Calculated properties

Within r²SCAN+SOC, La2Fe9Al [Cmmm] is found to have an anisotropy constant K of 1.12 MJ/m³, a magnetocrystalline anisotropy (MCA) of 0.15 meV per magnetic atom, a μ₀H_a of 2.2 T, a hardness parameter κ of 0.94, an upper limit of the energy product of 320 kJ/m³ and a magnetization due to electron spin of 1.27 T.
Within r²SCAN, La3Co3Al [Cmcm] is found to have a largest sphere-integrated spin magnetic moment of 1.51 μB and a total energy of the lowest non-AM ordering minus that of the lowest AM ordering of -107 meV per magnetic atom.
LiCa3OsO6 [R-3c] was studied in r²SCAN, where its vibrational contribution to the free energy at 50 K equals 60 meV/atom, its vibrational contribution to the free energy at 100 K equals 58 meV/atom, its vibrational contribution to the free energy at 200 K equals 49 meV/atom, its vibrational contribution to the free energy at 298 K equals 32 meV/atom, its vibrational contribution to the free energy at 600 K equals -59 meV/atom and its vibrational contribution to the free energy at 1000 K equals -236 meV/atom.
Within r²SCAN, C15 HoPt2 is found to have an average volume per atom of 18.4 Å³/atom. Measurements on it find a volume of 18.23 Å³/atom (diffraction).
K2CrCl5·H2O [Pnma] was studied in r²SCAN+U shifted to the HSE06 gap, where its long-wavelength limit of the optical refractive index n∞ equals 1.70, its optical dielectric constant equals 2.88, its index of refraction at 589 nm equals 1.73, its static electronic birefringence equals 0.050, its birefringence at 589 nm equals 0.055 and its Abbe number equals 31.
Within r²SCAN, MoNiB [P21/m] is found to have an imaginary part of the interband dielectric function at 3 eV of 20 and an imaginary part of the interband dielectric function at 5 eV of 13.
Within r²SCAN, MoNi9Ga2 [P4/mmm] is found to have a ρ_calc of 9.43 g/cm^3, a formation energy ΔEcp relative to the most competing phases of -1 meV/atom, a cohesive energy of the solid of 4.64 eV atom⁻¹ and a total DOS at the Fermi energy of 0.38 per eV per atom.
Within r²SCAN+U, NiGaCrO4 [P4122] is found to have an energy above the convex hull of 0.0 meV/atom and a ρ_calc of 5.74 g/cm^3.